When ZnPbF₆ in R3̄, No. 148 (uniaxial [11̄00] strain of +3%) is calculated with PBE0+SOC, the theoretical Eg^dir is 4.896 eV, the strain energy Es is 1.094 meV/atom and the uniaxial stress (tension positive) is 0.788 GPa.
We ran r2SCAN+rVV10 on CuMg₅Cl₁₂ in C2/m, No. 12 and found that its energy above the convex hull is 15 meV/atom, its cohesive energy per atom is 3.59 eV/atom and its volumetric mass density is 2.58 g/cm³.
We ran r2SCAN shifted to the HSE06 gap on lutetium sulfide in Pnma, No. 62 and found that its a-axis refractive index at 589 nm is 2.94, its refractive index for 589 nm light polarised parallel to the b-axis is 2.91 and its refractive index for 589 nm light polarised parallel to the c-axis is 3.03.
We ran r2SCAN on Ag₃In in I4/mmm, No. 139 (uniaxial [001] strain of +0.8%) and found that its average volume per atom is 18.4 Å³ per atom. Experiment gives unstrained Ag3In (Pm-3m) a volume of 17.79 Å³/atom (diffraction).
When tetragonal perovskite barium titanate (+3.6% shear deformation between [100] and [001]) is calculated with r2SCAN, the strong-absorption onset (α = 10 μm⁻¹) is 3.309 eV, the reflectance at 589 nm is 18.39 %, the index of refraction at 589 nm is 2.501, the extinction coefficient κ (λ = 589 nm) is 0.000, the index of refraction at 193 nm is 1.904 and the extinction coefficient κ (λ = 193 nm) is 0.794. In the lab, unstrained BaTiO3 (P4mm) shows a refractive index of 2.4 (average index).
When Mg₃NiGa₃ in C2/m, No. 12 is calculated with r2SCAN, the enthalpy of formation is -0.23 eV/atom.
We ran r2SCAN on GdZnAsO in P4/nmm, No. 129 and found that its heat capacity per unit mass at constant volume and 298 K is 0.287 J/(g K).
We ran r2SCAN on LiCaSn in P6̄m2, No. 187 and found that its enthalpy of formation is -0.64 eV/atom.
When In interstitial migration in alumina (corundum, q=+3) is calculated with HSE06 (remark: r2SCAN's value in the smaller cell, where this and the later corrections are taken, differs from the larger cell's by 0.22 eV; this method missed its lab check), the barrier to long-range migration in 3D is 3.28 eV.
We ran r2SCAN with HSE06 band edges on the Cu_{Li} defect in α-lithium oxide and found that its zero-phonon energy for electron capture at a centre of charge +1 is 4.80 eV, its Franck–Condon relaxation energy on electron trapping by the +1 charge state is 1.11 eV, its mean phonon energy ħω for electron capture at q = +1 is 79 meV, its lower limit of the Huang-Rhys parameter for electron capture at q = +1 is 14.0, its classical NMP barrier (e⁻ capture, initial charge state +1) is 3.07 eV and its emission peak energy for radiative electron capture in charge state +1 is 3.69 eV.
We ran r2SCAN on TlPd(SO₄)₂ in P1̄, No. 2 and found that its effective mass of holes at an angle of 3° to [110] is 6.9 m_e, its effective mass of holes at an angle of 8° to [11̄0] is 7.2 m_e and its effective hole mass along a direction tilted 7° from the normal to the a–b plane is 39 m_e.
When K₂Pt₃Te₄ in Fmmm, No. 69 is calculated with HSE06, the theoretical Eg is 1.34 eV.
When HfCo₆Ge₆ in P6/mmm, No. 191 is calculated with r2SCAN, the unscreened Drude ħω_p is 3.46 eV, the smallest eigenvalue of the unscreened plasma frequency tensor is 2.21 eV, the solar-weighted absorptance of an optically thick sample is 46 %, the luminous transmittance of a 10 nm thick film is 28 % and the average interband contribution to Im(ε) in the 800–2500 nm range is 31.
When TlMoBr₆ in P1̄, No. 2 is calculated with r2SCAN+U+rVV10, the mean net atomic charge of Tl from Bader analysis is 1.11 e, the mean net atomic charge of Mo from Bader analysis is 1.56 e and the mean net atomic charge of Br from Bader analysis is -0.44 e.
We ran r2SCAN on HfRu₆Ga₅ in Cmmm, No. 65 and found that its number of 4p electrons per gallium atom in filled states is 2.1 and its mean energy of the filled gallium 4p states measured from the Fermi level is -3.70 eV.
We ran r2SCAN on MgCu₅Al₂ in P4/mmm, No. 123 and found that its imaginary part of the interband dielectric function at 0.5 eV is 36, its imaginary part of the interband dielectric function at 0.75 eV is 11, its imaginary part of the interband dielectric function at 1 eV is 5.8, its imaginary part of the interband dielectric function at 1.25 eV is 2.8, its imaginary part of the interband dielectric function at 1.5 eV is 2.1 and its imaginary part of the interband dielectric function at 2 eV is 7.6.